{"compound": "RuAl2 intermetallic", "space_group": "I4/mmm, #139", "method": "DFT-PBEsol", "length of lattice vector a [Å]": 3.121, "length of lattice vector c [Å]": 8.426, "density [g cm⁻³]": 6.272, "⟨dNN⟩ [Å]": 2.582, "measured": "RuAl2 (Fddd): density 6.206 g/cm³ (X-ray)"}
{"compound": "ScInSb2O6", "space_group": "R3", "method": "r²SCAN+rVV10", "density [g cm⁻³]": 5.07, "ΔE vs. competing phases [meV atom⁻¹]": 61, "cohesive energy Ec [eV atom⁻¹]": 5.08}
{"compound": "ScTa2C2N", "space_group": "P4/nmm, #129", "method": "r²SCAN+rVV10", "density [g cm⁻³]": 11.11, "ΔE vs. competing phases [meV atom⁻¹]": 5, "cohesive energy Ec [eV atom⁻¹]": 8.08, "DOS at the Fermi level [per eV per atom]": 0.29}
{"compound": "NaMn2F7", "space_group": "C2/c", "method": "r²SCAN+U", "V/N [Å³ per atom]": 14.5}
{"compound": "Hf2Nb5Pt", "space_group": "P4/mmm", "method": "anisotropic Eliashberg theory in PBEsol", "Tc obtained by solving the anisotropic Eliashberg equations [K]": 6.6}
{"compound": "rubidium sodium tin oxide RbNaSn2O3", "space_group": "R32, #155", "method": "DFT-HSE06", "ΔHf [eV atom⁻¹]": -1.41}
{"compound": "lutetium rhodium carbide LuRh3C", "space_group": "Pm-3m, #221", "method": "DFT-r2SCAN", "solar absorptance αs (flat surface) [%]": 47, "−Re(ε)/Im(ε) at a wavelength of 450 nm": 0.03, "R at 450 nm [%]": 52, "polarization contrast in reflectance at 450 nm [points]": 0}
{"compound": "RbLuHfO4", "space_group": "Pmc21", "method": "HSEsol", "V/N [Å³ per atom]": 14.0}
{"compound": "BaCdInH", "space_group": "P4/nmm", "method": "rev-vdW-DF2", "ΔHf [eV atom⁻¹]": -0.39}
{"compound": "FeSi-type cobalt monosilicide", "method": "DFT-PBEsol", "length of lattice vector a [Å]": 4.386, "density [g cm⁻³]": 6.849, "⟨dNN⟩ [Å]": 2.298, "measured": "a = 4.444 Å (B20), density 6.582 g/cm³ (X-ray)"}
{"compound": "vanadium molybdenum carbide VMoC2", "space_group": "R-3m, #166", "method": "DFT-r2SCAN", "K0 [GPa]": 334}
{"compound": "boron phosphide", "space_group": "P63/mmc, #194", "method": "DFT-PBEsol", "ΔHf [eV atom⁻¹]": 0.67, "measured": "BP (phase not stated): formation enthalpy -27.6 kcal/mol (298 K, crystalline, fluorine bomb calorimetry)"}
{"compound": "rock-salt MgS", "space_group": "Fm-3m", "method": "PET-OMAD-S (machine-learned potential)", "remark": "without LO-TO splitting", "top zone-centre optical mode [cm⁻¹]": 250, "measured": "highest zone-centre phonon 240 cm⁻¹ (infrared spectroscopy)"}
{"compound": "SrI2", "space_group": "R-3", "method": "r²SCAN+rVV10", "density [g cm⁻³]": 2.70, "cohesive energy Ec [eV atom⁻¹]": 3.49, "measured": "SrI2 (Pbca): density 4.4 g/cm³ (298 K), cohesive energy 225.5 kcal/mol"}
{"compound": "Rb2CrO4", "space_group": "P-3m1", "method": "DFT-r2SCAN", "density [g cm⁻³]": 3.50, "cohesive energy Ec [eV atom⁻¹]": 4.45, "measured": "Rb2CrO4 (Pnma): density 3.518 g/cm³ (298 K)"}
{"compound": "KNaB2O4", "space_group": "R3", "method": "DFT-r2SCAN", "density [g cm⁻³]": 2.43, "cohesive energy Ec [eV atom⁻¹]": 5.63}